Task: estimate the r2SCAN+rVV10 result for Rb4Ce3NpS8 (R-3m).
Answer: volume 29.4 Å³/atom

Task: estimate the r2SCAN+rVV10 result for C$_{10}$H$_{12}$N$_{2}$ (P2$_{1}$/c) (at 1 GPa).
Answer: volume 7.8 Å³/atom
As measured, C10H12N2 (P21/c) at ambient pressure has a volume of 9.28 Å³/atom (298 K, diffraction).

Task: estimate the hybrid DFT (HSE06) result for Ba$_{5}$Ca (P4/mmm).
Answer: volume 63.2 Å³/atom

Q: What does hybrid DFT (HSE06) give for ordered AlP$_{0.625}$As$_{0.375}$ (Amm2) (Amm2 order with 38% unlike pairs)?
A: The volume is 21.4 Å³/atom.